Simulation summary

r²SCAN gives ZnHfF6 in Fm-3m (remark: has imaginary modes) a most imaginary phonon frequency of -33 cm-1 and a highest phonon frequency of 675 cm-1. PBEsol gives Lu2RuNi3 in R-3m (-1.2% biaxial strain in the (10-10) plane) a lowest optical phonon at the zone centre (negative if imaginary) of 104.1 cm⁻¹. r2SCAN + spin-orbit coupling predicts that n-type carriers in orthorhombic ZrInCuSeS2 in #63 (remark: The undoped crystal's own electrons and holes change the coefficient by 10 μV/K or more up to 10¹⁸ per cm³ at 600 K and up to 10¹⁹ at 900 K, and the second set's often at heavier doping and lower temperature too. Those values hang on the gap, and on giving electrons and holes the same relaxation time. r2SCAN usually makes a gap too narrow) has a Seebeck coefficient at 600 K (doping 1e+18 per cm³) of -551 μV/K, a Seebeck coefficient at 600 K (doping 1e+19 per cm³) of -489 μV/K, a Seebeck coefficient at 600 K (doping 1e+20 per cm³) of -295 μV/K and a Seebeck coefficient at 600 K (doping 1e+21 per cm³) of -113 μV/K. r²SCAN gives monoclinic PtSc3Si3 in #12 a states at Fermi level with spin-orbit coupling of 0.41 per eV per atom and a cohesive energy with spin-orbit coupling of 5.47 eV/atom. r2SCAN0 gives two-layer pseudowollastonite (calcium metasilicate) a static permittivity of 8.5. In experiments on CaSiO3 (C2/c), the static permittivity is 6.82 (α, ceramic, at microwave frequency). r²SCAN predicts that monoclinic ZnTi2Zr2 in #15 has a log moment slope with log volume of 2.80 and a hydrostatic bulk modulus of 95.1 GPa. r2SCAN+rVV10 gives defect chalcopyrite CdIn2Te4 in I-4 (at 300 K) a lattice thermal conductivity (a) of 2.6 W/(m K), a lattice thermal conductivity (b) of 2.6 W/(m K) and a lattice thermal conductivity (c) of 2.8 W/(m K). In the lab, it shows a thermal conductivity of 1.2 W/(m K) (300 K). r2SCAN+rVV10 predicts that a trigonal Pr2O2S(0001)/hexagonal MoSe2(0001) junction has a work of separation of 0.357 J/m², a shortest distance across of 3.11 Å and an interface dipole of -0.00199 eV. PBEsol gives tetragonal AgGeSeF in #129 a calculated band gap of 0.86 eV. r2SCAN+rVV10 with HSE06 band edges predicts that tetragonal Si3Ge(112) [diamond structure (110)]/cubic CsH(110) has a valence offset (film less substrate) of 1.71 eV and a conduction offset (film less substrate) of -0.68 eV. r²SCAN gives orthorhombic GaCa2Ge3 in #69 a resistivity times mean free path along worst axis of 40.4 ×10⁻¹⁶ Ω m². r²SCAN gives Sr2PdPt in P4/mmm a colour CIELAB (L*) of 79, a colour CIELAB (a*) of 1, a colour CIELAB (b*) of 5 and a colour CIELAB (C*) of 5.